Simulation summary

With r²SCANh, we obtain for LaNbO4 (Cmc21) (remark: without LO-TO splitting) a highest Γ-point phonon frequency of 819 cm⁻¹. Experiment gives LaNbO4 (C2/c) a highest zone-centre phonon of 803 cm⁻¹ (at room temperature, by Raman spectroscopy, on a polycrystal).

With DFT (PBEsol), we obtain for β-TiCu3 (-1% [010] uniaxial strain) (remark: without LO-TO splitting) a highest Γ-point phonon frequency of 279 cm⁻¹.

Calculations on Pb3SSe2 (P-3m1) (-0.75% biaxial strain in the (0001) plane) with PET-MAD-S 1.6 (machine-learned potential) (remark: without LO-TO splitting) yield a highest Γ-point phonon frequency of 198 cm⁻¹.

With rVV10, we obtain for TiSnO (No. 156) (remark: without LO-TO splitting) a highest Γ-point phonon frequency of 448 cm⁻¹.

With r²SCAN+rVV10, we obtain for Ba2CdSe3 (No. 62) (remark: without LO-TO splitting) a highest Γ-point phonon frequency of 202 cm⁻¹.

With DFT (PBEsol), we obtain for Au2CdZn (I4/mmm) (remark: without LO-TO splitting) a highest Γ-point phonon frequency of 155 cm⁻¹.

With BEEF-vdW, we obtain for CuAu-ordered copper indium disulfide (No. 115) (remark: without LO-TO splitting) a highest Γ-point phonon frequency of 281 cm⁻¹. When CuInS2 (I-42d) is measured, the highest zone-centre phonon is 328 cm⁻¹ (infrared spectroscopy).

With r2SCAN meta-GGA, we obtain for Ga6P2AsSb3 (No. 156) (+3.6% [0001] uniaxial strain) (remark: without LO-TO splitting) a highest Γ-point phonon frequency of 336 cm⁻¹.

Calculations on rhombohedral Bi2Se3 (R-3m) (+2.4% uniaxial strain along [11-20], other dimensions held) with DFT-LDA (remark: without LO-TO splitting) yield a highest Γ-point phonon frequency of 175 cm⁻¹. Measurements on unstrained Bi2Se3 (R-3m) find a highest zone-centre phonon of 173 cm⁻¹ (Raman).

Calculations on Ta2AgPdAl2 (No. 12) with EAM (force field) (remark: doubtful: it relaxed to a cell whose proportions differ from the given one's by over 8%; without LO-TO splitting) yield a highest Γ-point phonon frequency of 424 cm⁻¹.

With r²SCAN+D3(BJ), we obtain for TiPt3S6Te2 (No. 156) (remark: without LO-TO splitting) a highest Γ-point phonon frequency of 362 cm⁻¹.

Calculations on LaCuIn2Si (No. 44) with MACE-MPA-0 (machine-learned potential) (remark: doubtful: it relaxed to a cell whose proportions differ from the given one's by over 8%; without LO-TO splitting) yield a highest Γ-point phonon frequency of 264 cm⁻¹.

With PET-OMat-S (machine-learned potential), we obtain for Au4Ni (No. 139) (remark: without LO-TO splitting) a highest Γ-point phonon frequency of 202 cm⁻¹.

Calculations on ZrSi5N8 (No. 166) with r2SCAN meta-GGA (remark: without LO-TO splitting) yield a highest Γ-point phonon frequency of 951 cm⁻¹.

With r2SCAN meta-GGA, we obtain for Ba2LaRuO6 (No. 148) (ε_biax = -1.5% in the (0001) plane) (remark: not the ground state; without LO-TO splitting) a highest Γ-point phonon frequency of 757 cm⁻¹.

Calculations on Ca4Al3CrSiBO14 (P1) with r²SCAN+U (remark: without LO-TO splitting) yield a highest Γ-point phonon frequency of 1049 cm⁻¹.

With DFT (PBEsol), we obtain for L21 TaCo2Al (-0.75% [110] uniaxial strain) (remark: without LO-TO splitting) a highest Γ-point phonon frequency of 330 cm⁻¹.

With EAM (force field), we obtain for ordered W0.5Mo1.5Ta (No. 35) (remark: without LO-TO splitting) a highest Γ-point phonon frequency of 271 cm⁻¹.

With DFT (PBEsol), we obtain for KBaYWO6 (No. 216) (remark: without LO-TO splitting) a highest Γ-point phonon frequency of 861 cm⁻¹.

Calculations on strontium nitride fluoride (Sr2NF) (No. 166) with PET-OMAD-S (machine-learned potential) (remark: without LO-TO splitting) yield a highest Γ-point phonon frequency of 420 cm⁻¹.

Calculations on La2PtO4 (Cmce) with r2SCAN meta-GGA (remark: without LO-TO splitting) yield a highest Γ-point phonon frequency of 606 cm⁻¹.

Calculations on cubic strontium titanium trioxide (No. 221) with r²SCAN+D3(BJ)-ATM (remark: without LO-TO splitting) yield a highest Γ-point phonon frequency of 540 cm⁻¹. Experiment gives it a highest zone-centre phonon of 546.1 cm⁻¹ (cubic perovskite, single crystal, 300 K, FTIR reflectivity).

Calculations on AgZn2MnSe4 (No. 121) with r2SCAN meta-GGA (remark: without LO-TO splitting) yield a highest Γ-point phonon frequency of 244 cm⁻¹.

With r²SCAN+rVV10, we obtain for C6H4N10S2Zn (C2/c) (remark: without LO-TO splitting) a highest Γ-point phonon frequency of 3266 cm⁻¹.